Simulation summary

[r²SCAN+U] YVSbO6 in Cc: Curie temperature = 10 K, mean field temperature = 15 K, Curie Weiss temperature = 15 K, magnon bandwidth = 14 meV, spin wave stiffness = 30 meV Å², exchange stiffness = 0.11 pJ/m
[r²SCAN+U] Ca2MnGeO6 in P2_1/c, #14: Curie temperature = 21 K, mean field temperature = 27 K, Curie Weiss temperature = 27 K, magnon bandwidth = 6.3 meV, spin wave stiffness = 21 meV Å², exchange stiffness = 0.25 pJ/m
[r2SCAN] VCr3 in Fm-3m (remark: may be wrong, to judge by measurements): Curie temperature = 2550 K, mean field temperature = 3500 K, Curie Weiss temperature = -6460 K, magnon bandwidth = 805 meV
[r²SCAN+U+rVV10] CdMn5Br12 in C2/m, #12: Curie temperature = 7.3 K, mean field temperature = 12 K, Curie Weiss temperature = 5.7 K, magnon bandwidth = 2.6 meV
[r2SCAN] AcMn2O6 in P-31m, #162: Curie temperature = 266 K, mean field temperature = 387 K, Curie Weiss temperature = 387 K
[r2SCAN] La3Ge2 in P4/mbm, #127: Curie temperature = 54 K, mean field temperature = 71 K, Curie Weiss temperature = 69 K, magnon bandwidth = 253 meV
[r2SCAN] Ba2InReO6 in Fm-3m, #225: Curie temperature = 236 K, mean field temperature = 296 K, Curie Weiss temperature = 296 K, magnon bandwidth = 103 meV
[r2SCAN] NaBa2OsO6 in Fm-3m: Curie temperature = 138 K, mean field temperature = 216 K, Curie Weiss temperature = 216 K, magnon bandwidth = 183 meV [measured: Curie temperature = 7 K (double perovskite), Curie-Weiss temperature = -10 K]
[r²SCAN+U] MnInF6 in P-1, #2: Curie temperature = 4.4 K, mean field temperature = 5.8 K, Curie Weiss temperature = 5.8 K, magnon bandwidth = 1.2 meV, spin wave stiffness = 3.1 meV Å², exchange stiffness = 0.05 pJ/m
[r²SCAN+U] Rb3CoO3 in P6_3/m, #176: Curie temperature = 6.4 K, mean field temperature = 9.6 K, Curie Weiss temperature = 9.6 K, magnon bandwidth = 2.9 meV, spin wave stiffness = 4.6 meV Å², exchange stiffness = 0.05 pJ/m
[r²SCAN+U] V3Mo(PO4)6 in P1, #1: Curie temperature = 25 K, mean field temperature = 37 K, Curie Weiss temperature = 35 K, magnon bandwidth = 24 meV, spin wave stiffness = 70 meV Å², exchange stiffness = 0.19 pJ/m
[r2SCAN] BaPdAsO6 in P312, #149: Curie temperature = 90 K, mean field temperature = 134 K, Curie Weiss temperature = 134 K, magnon bandwidth = 106 meV